DFT results

- ScAl5N6 (P3m1): PBEsol reciprocal of the direction-averaged inverse hole effective mass 1.386 m0, modulus of rigidity (Hill average) 87.48 GPa, Young's modulus E in the Hill approximation 227.3 GPa, C11 337.7 GPa, C12 125.5 GPa
- Rb₂PbNp₂Se₆ (#12): HSE06 calculated smallest direct gap 1.88 eV
- WO(PO₄) (#15): HSE06 calculated smallest direct gap 1.18 eV
- Sr2TiRuO6 (P4/mmm): r2SCAN enthalpy of formation -2.75 eV per atom
- CoIr₂Si₄ (#12): SevenNet-l3i5 (machine-learned potential) atomic volume 14.0 Å^3/atom
- Ru5CuSi4 (P4/mmm): r2SCAN avg. Bader charge (Ru) -0.72 e, avg. Bader charge (Cu) 0.11 e, avg. Bader charge (Si) 0.88 e
- YCoIrGe₂ (#119): r2SCAN net spin moment 0.00 μB per atom
- Cs₂NbF₆ (#12): r2SCAN atomic volume 19.2 Å^3/atom [experiment: Cs2NbF6 (P-3m1): volume = 19.50 Å³/atom (293 K, diffraction)]
- SrBi₂SnO₆ (#146): r2SCAN shifted to the HSE06 gap optical absorption edge at 1 μm⁻¹ (direct transitions only) 4.14 eV, calculated energy difference ΔE (absorption onset minus band gap) 0.05 eV, optical absorption edge at 10 μm⁻¹ (direct transitions only) 4.18 eV, direct optical absorption coefficient α at λ = 589 nm 0.00 per μm, ideal solar cell efficiency η (thickness L = 0.5 μm, direct absorption) 0.0 %
- Ca₂CuF₆ (#64): r2SCAN shortest Cu–F bond length 1.89 Å, shortest Ca–F bond length 2.31 Å
- BaCaBi (#139): r2SCAN+rVV10 lightness in the CIE L*a*b* color space 67, CIE a* 0.00, CIE b* -6, metric chroma C*ab 6
- Y₄PdAg₃ (#123): r2SCAN modulus of rigidity 29.3 GPa, modulus of elasticity 78.0 GPa, transverse contraction ratio 0.33, density 7.03 g/cm3, bulk modulus 77.6 GPa, universal anisotropy index A^U 0.05
- YCuAl₃ (#107): r2SCAN ε2^inter(0.5 eV) 49, ε2^inter(0.75 eV) 40, ε2^inter(1 eV) 26, ε2^inter(1.25 eV) 34, ε2^inter(1.5 eV) 28, ε2^inter(2 eV) 27
- K₂AgSbS₄ (#34), Ag_{K} defect, on the 2a site, fractional coordinates 0, 0, 0: HSE06 (remark: further charges may be stable) transition level (0/2-) above Ev 1.93 eV, transition level (0/2-) below Ec 0.27 eV
- Ir3Si4 (Pnma), dilute Ga solute: r2SCAN (remark: it replaces Si) E_sol at the solubility limit -0.28 eV, ΔV on adding the solute 1.4 Å³ per solute atom
- C₁₈H₂₀Cu₂I₂N₂O₄S₂ (#2): r2SCAN+rVV10 modulus of rigidity 8.8 GPa, modulus of elasticity 22.6 GPa, transverse contraction ratio 0.29, density 2.40 g/cm3, bulk modulus 15.6 GPa, universal anisotropy index A^U 3.3